DFT results

* double perovskite Ca3WO6: r2SCAN+rVV10 ΔEf -3.1 eV atom⁻¹ [experiment: formation enthalpy = -3.04 eV/atom (298 K, thermochemical tables)]